Simulation summary

| Compound | Symmetry | Method | Remark | Formation energy [eV/atom] | experiment |
|---|---|---|---|---|---|
| AlFeMg₃₀O₃₂ | P4/mmm | r2SCAN+U | - | -2.97 | - |
| CoMnP | Pnma | DFT (r2SCAN) | - | -0.64 | - |
| Hf4N | Cmmm | DFT-PBEsol | - | -0.78 | - |
| half-Heusler SnPdTi | - | DFT (r2SCAN) | - | -0.64 | - |
| stephanite (Ag₅SbS₄) | - | SCAN | - | -0.15 | - |
| InAl3P3Sb | R3m | SOGGA | - | -0.23 | - |
| Ta6Pt7 | R-3m | AM05 | doubtful: it includes the strain energy of another functional's geometry | -0.46 | - |
| Ti₃S₅Se | R3 | r2SCAN+D3(BJ)-ATM+SOC | - | -1.54 | - |
| KAg2In3 | Cmcm | DFT (r2SCAN) | - | -0.15 | - |
| BiLi₅O | Pna2₁ | r2SCAN+rVV10 | - | -1.20 | - |
| AcYRb₂S₄ | P2/m | r2SCAN+rVV10 | - | -2.16 | - |
| Cr₂AgScO₈ | I4̄m2 | hybrid DFT (HSE06) | - | -1.67 | - |
| Pa₃BiS₈ | R3̄m | r2SCAN+rVV10 | - | -1.46 | - |
| vulcanite copper monotelluride | Pmmn | vdW-DF3-opt2 | - | -0.04 | formation enthalpy = -23.5 kJ/mol (at 298 K, from the electromotive force of cells) |
| AlGaPd₄Sc₂ | P4/mmm | DFT (r2SCAN) | - | -0.92 | - |
| CuSrF₄ | I4/mcm | r2SCAN+U | - | -3.08 | - |